Simulation summary

Task: estimate the DFT (PBEsol) result for NbFeAs (space group F-43m).
Answer: electron effective mass m* 0.29 m₀

Experimentally, RbLuO2 (R-3m) has a volume of 15.98 Å³/atom (diffraction).
Task: estimate the r2SCAN+rVV10 result for RbLuO2 (space group R-3m).
Answer: volume 16 Å^3/atom